Within HSE06 hybrid DFT, C₁₃H₁₀N₄S in C2/c is found to have a theoretical band gap of 2.25 eV.
The (11-20) surface of ZrAgAl in P-6m2 (9.0 Å film) was studied in HSE06 hybrid DFT, where its theoretical band gap equals 0.00 eV.
InGaAlSb₃ in Imm2 was studied in GW (G0W0@r2SCAN), where its theoretical band gap equals 0.98 eV.
tetragonal BaO₂ (+1.5% shear strain between [001] and [110]) was studied in HSE06 hybrid DFT, where its theoretical band gap equals 3.80 eV.
Sr₁₁Ru₄O₂₄ in I4₁/a was studied in HSE06 hybrid DFT, where its theoretical band gap equals 1.24 eV.
TaCo in Pm3̄m (-2% biaxial strain in the (001) plane) was studied in r2SCAN meta-GGA (remark: not the ground state), where its theoretical band gap equals 0.00 eV.
Within DFT (PBEsol), BeCN₂ in I4̄m2 (at 2.5 GPa) is found to have a theoretical band gap of 3.46 eV.
BaGa₄O₇ in C2/c was studied in HSE06 hybrid DFT, where its theoretical band gap equals 4.25 eV.
Mg₂GaSbO₆ in R3 was studied in an optimally tuned hybrid with spin-orbit coupling, where its theoretical band gap equals 5.46 eV.
Within r2SCAN meta-GGA, KYbS₂ in R3̄m is found to have a theoretical band gap of 0.00 eV.
C₄H₃N₂O₃PZn in P2₁/c was studied in HSE06 hybrid DFT, where its theoretical band gap equals 4.18 eV.
RbCuMgS₂ in Cmme was studied in HSE06 hybrid DFT, where its theoretical band gap equals 3.42 eV.
TiV in Pm3̄m was studied in HSE06 hybrid DFT (remark: not the ground state; doubtful), where its theoretical band gap equals 0.00 eV.
Within r2SCAN+D3(BJ), PH3 in Ama2 is found to have a theoretical band gap of 4.65 eV.
WO₃ in P2₁/c was studied in HISS, where its theoretical band gap equals 3.66 eV. Experimentally, WO3 (monoclinic, P21/c) has a band gap of 2.61 eV (powder, UV-vis diffuse reflectance).
ZrSn₂SSe₅ in P3m1 was studied in HSEsol, where its theoretical band gap equals 0.89 eV.
Within r2SCAN meta-GGA, Hf₄CuSi in P4/mcc is found to have a theoretical band gap of 0.00 eV.
Within HSE06 hybrid DFT, Y₃ScS₆ in Pnnm is found to have a theoretical band gap of 1.38 eV.
Within r2SCAN0, NaSb in P2₁/c is found to have a theoretical band gap of 1.73 eV. Measurements on it find a band gap of 0.8 eV (monoclinic, approximate).
Within HSE06 hybrid DFT, EuV(PO₄)₂ in C2/m is found to have a theoretical band gap of 0.09 eV.
La₂Pd₆Al in R3̄m was studied in r2SCAN-L, where its theoretical band gap equals 0.00 eV.
baddeleyite-type TiO₂ was studied in HSE06 hybrid DFT, where its theoretical band gap equals 3.92 eV. Experiment gives TiO2 (phase not stated) a band gap of 3.2 eV.
Within HSE06 hybrid DFT, CaSb₂O₆ in Pbcn is found to have a theoretical band gap of 2.58 eV. In experiments on CaSb2O6 (layered structure, P-31m), the band gap is 3.6 eV.
Sr₂Pt₈P in Amm2 was studied in r2SCAN meta-GGA, where its theoretical band gap equals 0.00 eV.